DFT results

Calculations on orthorhombic Sr₃In₂P₄ (Pnnm) with r2SCAN+rVV10 yield a formation energy of -1.03 eV/atom.
With r2SCAN with HSE06 band edges, we obtain for the Va_Ba defect in tetragonal barium calcium tungstate (I4/m) (remark: further charges may be stable) a zero phonon line (electron capture at charge -1) of 3.11 eV, a relaxation energy (electron capture at charge -1) of 1.34 eV, a mean phonon energy (electron capture at charge -1) of 51 meV, a lower bound on the Huang Rhys factor (electron capture at charge -1) of 26.3, a classical barrier to nonradiative capture (electron capture at charge -1) of 0.58 eV and an emission peak if radiative (electron capture at charge -1) of 1.77 eV.
With hybrid DFT (HSE06), we obtain for orthorhombic K₄OBrCl (Cmcm) a theoretical least direct gap of 2.20 eV and a theoretical band gap with spin-orbit coupling of 2.20 eV.
Calculations on MnVSbO6 (Pbcn) (at 600 K) with r2SCAN+U yield a median free path (heat carriers) of 16 nm, a median speed (heat carriers) of 3.2 km/s and a median lifetime (heat carriers) of 4.4 ps.
With DFT (r2SCAN), we obtain for tetragonal Zr₅S₄ (I4/m) a states at the Fermi level of 0.71 per eV per atom.
With r2SCAN with the coupling to phonons, we obtain for tetragonal Cu₇Ag (P4/mmm) (spin-orbit: if heavy) a Sommerfeld coefficient γ in r2SCAN, with any correction for spin-orbit coupling of 6.11 mJ/(mol K²).
Calculations on the (100) face of tetragonal MgHg₄Te₅ (I4̄m2) with r2SCAN+rVV10 yield a surface energy of 0.30 J/m2.
With DFT (r2SCAN), we obtain for U4Ru7B6 (Im-3m) a density of 12.50 g/cm³, an energy above competing phases of 213 meV/atom, a cohesive energy of 6.37 eV/atom and a states at Fermi level of 0.50 per eV per atom.
Calculations on hexagonal MgTa₂B₆ (P6/mmm) with DFT (r2SCAN) yield a formation energy of -0.61 eV/atom.
With TASK, we obtain for tetragonal zinc germanate (P4₁22) a theoretical excess of the least direct gap over the band gap in TASK of 0.00 eV.
Calculations on I4/mmm Pt2Si(101) on Fm-3m ZrO2(110) with r2SCAN+rVV10 (remark: this method failed a lab check: work of separation) yield a work of separation of 0.980 J/m².
With HSEsol, we obtain for the (001) face of tetragonal Pb₂SSe (I4₁/amd) (9.0 Å film) a theoretical smallest direct gap of 1.113 eV. Experiment gives bulk PbS0.5Se0.5 (alloy, Fm-3m) a band gap of 0.33 eV (300 K).
Calculations on orthorhombic HfSnGe₂O₈ (Cmmm) with DFT (r2SCAN) yield a volume of 10.8 Å³/atom.
Calculations on monoclinic YMg₃Pd (P2₁/m) with DFT (r2SCAN) yield a colour CIELAB (L*) of 85, a colour CIELAB (a*) of -2, a colour CIELAB (b*) of 4 and a colour CIELAB (C*) of 5.
Calculations on Ta3Nb3Au (P-1) with DFT (r2SCAN) yield a nearest neighbours (Ta–Nb) of 2.78 Å, a nearest neighbours (Nb–Nb) of 2.81 Å and a nearest neighbours (Ta–Au) of 2.81 Å.
With r2SCAN+rVV10, we obtain for tetragonal Cs₂SnI₂Br₄ (I4/mmm) a theoretical least direct gap with spin-orbit coupling of 0.78 eV. As measured, Cs2SnI2Br4 (alloy, Fm-3m) has an optical gap of 1.63 eV (film, UV-vis-NIR absorption edge).
Calculations on triclinic C₄₄H₃₀N₄ (P1̄) with r2SCAN+rVV10 yield a theoretical band gap of 1.60 eV.
Calculations on hole-type charge carriers in trigonal Sr₂CaSe₃ (P3̄m1) with HSE06 with spin–orbit coupling yield a Seebeck coefficient at 300 K (doping 1e+18 per cm³) of 489 μV/K, a Seebeck coefficient at 300 K (doping 1e+19 per cm³) of 294 μV/K and a Seebeck coefficient at 300 K (doping 1e+20 per cm³) of 121 μV/K.
With DFT (r2SCAN), we obtain for NaYCdF6 (P3) a field gradient Vzz (Na) of 1.51 ×10²¹ V/m², a field gradient's asymmetry (Na) of 0.00, a quadrupole coupling size (Na) of 3.80 MHz, a highest NQR line (Na) of 1.90 MHz, a field gradient Vzz (Y) of -1.85 ×10²¹ V/m² and a field gradient's asymmetry (Y) of 0.00.
Calculations on YZrIr2Al (I-4m2) (-1.2% uniaxial strain along [001]) with PET-OMat-S (machine-learned potential) yield a volume of 20.0 Å³/atom.
Calculations on tetragonal Ta₂Co₂GaSb (I4̄2d) with DFT (r2SCAN) yield a static dielectric constant of 29.1.
Calculations on VOF (P21/c) with r2SCAN+U yield an energy above hull of 39 meV/atom and a density of 4.34 g/cm³. Measurements on VOF (rutile, P42/mnm) find a density of 4.46 g/cm³ (directly observed density).
Calculations on the Ru (0001)/MgF₂ (110) (rutile type) interface with r2SCAN+rVV10 yield a spacing of 2.16 Å.
With DFT (r2SCAN), we obtain for triclinic Ni₈Pd₂Cu (P1̄) a states at the Fermi level of 1.06 per eV per atom.
With r2SCAN+rVV10, we obtain for a film of Co₂MnAl (100) on Cu₂ZnGeSe₄ (001) (remark: this method failed a lab check: work of separation) a work of separation of 2.17 J/m².
Calculations on cubic YAu₂Zn (Fm3̄m) with DFT (r2SCAN) yield a states at the Fermi level per eV per atom of its element (Y 4d) of 0.95, a states at the Fermi level per eV per atom of its element (Au 5d) of 0.073 and a states at the Fermi level per eV per atom of its element (Zn 3d) of 0.006.
With DFT (PBEsol), we obtain for rhombohedral InGa₃AlP₅ (R3m) (remark: doubtful) a mean electronic relative permittivity of 10.34, a mean lattice thermal conductivity at 300 K of 31.23 W/(m K), a lattice thermal conductivity across the c axis at 300 K of 37.54 W/(m K), a lattice thermal conductivity along the c axis at 300 K of 18.60 W/(m K), a mean lattice thermal conductivity at 300 K with a single isotope of each element of 32.16 W/(m K) and a long-wavelength refractive index (mean over directions) of 3.216.
Calculations on c-boron phosphide with AFQMC yield a cohesive energy of 5.263 eV/atom. As measured, it has a cohesive energy of 229 kcal/mol, or 4.97 eV per atom (four-coordinate structure).
Calculations on monoclinic FeGa₂VO₆ (C2/c) with r2SCAN+U yield a gap slope with pressure of -20.4 meV/GPa, a theoretical gap slope with log volume of 3.47 eV, a theoretical least direct gap slope with log volume of 2.98 eV, a log moment slope with log volume of 0.14 and a hydrostatic bulk modulus of 170 GPa.
With r2SCAN+rVV10, we obtain for monoclinic perovskite bismuth manganite (C2/c) a cohesive energy of 4.66 eV per atom.
Calculations on LiTlI2 (Cmcm) with DFT (PBEsol) yield a lowest optical phonon at the zone centre (negative if imaginary) of -26.38 cm⁻¹, a mean electronic relative permittivity of 4.962 and a long-wavelength refractive index (mean over directions) of 2.228.
Calculations on orthorhombic Cu₂HgSiTe₄ (Pmn2₁) with r2SCAN+rVV10 yield a volume of 27.5 Å³/atom.